DFT results

formula; symmetry; system; theory; remark; result; lab value
TlLaSe2; R-3m; -; r2SCAN meta-GGA; -; "D_calc 6.43 g/cm³; E_compound − E_competing phases -30 meV/atom; E_coh 4.44 eV atom⁻¹"; -
Co2In9; P21/c; -; r2SCAN meta-GGA; -; ρ × λ (worst axis) 40.6 ×10⁻¹⁶ Ω m²; -
Sc6Ir2In; Immm; -; r2SCAN meta-GGA; -; "optical absorption per unit volume of a small spherical particle in water between 400 and 700 nm 17 μm²/μm³; optical absorption per unit volume of a small spherical particle in water between 700 and 1350 nm 5.3 μm²/μm³"; -
Co2VS3; P21/m; -; r2SCAN+rVV10; -; "mean Bader effective charge QB of Co 0.55 e; mean Bader effective charge QB of V 1.39 e; mean Bader effective charge QB of S -0.83 e"; -
cesium lead iodide (CsPbI3); I4/mcm; -; PET-OMat-S (machine-learned potential); -; volume 50.6 A^3/atom; CsPbI3 (Pnma): volume 44.51 Å³/atom (295 K, diffraction)
zircon scandium vanadate; -; vanadium vacancy defect (Va_V), in the growth that favours it most; r2SCAN with HSE06 band edges; further charges may be stable; "energy of formation for net charge +3 with the electron chemical potential at the VBM 1.05 eV; energy of formation for net charge +2 with the electron chemical potential at the VBM 1.83 eV; energy of formation for net charge +1 with the electron chemical potential at the VBM 3.66 eV; energy of formation for net charge 0 with the electron chemical potential at the VBM 6.17 eV; energy of formation for net charge -1 with the electron chemical potential at the VBM 8.60 eV; energy of formation for net charge -2 with the electron chemical potential at the VBM 11.65 eV"; -
AgCuO2; C2/m; -; Meep, on r2SCAN+U; -; "365 nm extinction ratio as a wire-grid polarizer 11.4 dB; optical transmission through the wire-grid polarizer (WGP) at 365 nm 57 %"; -
Ca4PtZn3; Pmm2; -; PBEsol+SOC; -; "⟨v_F²⟩^(1/2) 0.42 ×10⁶ m/s; ħω_ln 11 meV; coupling-weighted RMS phonon energy 14 meV; electron-phonon coupling constant λ times mean square phonon energy 71 meV²; energy below which phonons contribute 50% of the EPC constant λ 12 meV; maximum phonon energy 26 meV"; -